Calculated properties

In experiments on GaMo4S8 (F-43m), the volume is 17.77 Å³/atom (diffraction). When cubic GaMo4S8 is calculated with revTPSS, the volume is 17.8 Å³ per atom.
We ran LDA on Au8Pt in I4/mmm, no. 139 and found that its volume is 16.6 Å³ per atom.
We ran r2SCAN+D3(BJ) on K2Ca2AsP in P-4m2 and found that its volume is 31.1 Å³ per atom.
When Mg3Rh4W in I4/mmm, no. 139 is calculated with MACE-MPA-0 (machine-learned potential), the volume is 14.9 Å³ per atom.
When Y4Zr in I4/m, no. 87 is calculated with BEEF-vdW, the volume is 29.9 Å³ per atom.
We ran r²SCAN on ScSnZn in P63/mmc, no. 194 and found that its volume is 19.8 Å³ per atom.
When Ba4MgAu in P-1 is calculated with r²SCAN, the volume is 46.5 Å³ per atom.
When Ba3Ga2Ge2 in Immm, no. 71 is calculated with MACE-MPA-0 (machine-learned potential), the volume is 31.3 Å³ per atom.
When BaCoGe2Ir in I-4m2, no. 119 is calculated with r²SCAN, the volume is 20.6 Å³ per atom.
Experiment gives BeLiSb (P63mc) a volume of 16.78 Å³/atom (diffraction). When BeLiSb in P63mc, no. 186 is calculated with HSE06, the volume is 16.7 Å³ per atom.
We ran AM05 on GaRh7 in Fm-3m, no. 225 and found that its volume is 13.4 Å³ per atom.
We ran r2SCAN+rVV10 on CeClFI in R3m, no. 160 and found that its volume is 26.9 Å³ per atom.
When Bi4MgO8 in P-1, no. 2 is calculated with r²SCAN, the volume is 15.2 Å³ per atom.
We ran optB88-vdW on CSi2Sn3 in Imm2, no. 44 and found that its volume is 24.3 Å³ per atom.
We ran r²SCAN on Ac2ClNO in I-4m2, no. 119 and found that its volume is 24.2 Å³ per atom.
We ran r²SCAN on a randomly substituted solid solution of ZrRh0.5Co0.5P in Pnma, no. 62 and found that its volume is 14.6 Å³ per atom.
We ran HISS on B2Ga2InN5 in R3m, no. 160 (at a pressure of 1.5 GPa) and found that its volume is 9.6 Å³ per atom.
When HoNi9In2 in P4/mbm is calculated with r²SCAN, the volume is 13.3 Å³ per atom.
When Br5CaPd in C2/c, no. 15 is calculated with SevenNet-0 (machine-learned potential), the volume is 32.0 Å³ per atom.
We ran r²SCAN on N5Sc4Zr in I4/m, no. 87 and found that its volume is 11.5 Å³ per atom.
When PtRh2Zn in I-4m2, no. 119 is calculated with r²SCAN, the volume is 14.0 Å³ per atom.
When Ba3Lu4O9 (R3) is measured, the volume is 16.24 Å³/atom (diffraction). We ran PET-OMAD-S+D3(BJ) (machine-learned potential) on Ba3Lu4O9 in R32, no. 155 and found that its volume is 15.5 Å³ per atom.
We ran r²SCAN on Ca2Ni6PSi in R-3m, no. 166 and found that its volume is 15.3 Å³ per atom.
We ran N12 on Cd4Zn2Se5Te in P3m1 and found that its volume is 27.4 Å³ per atom.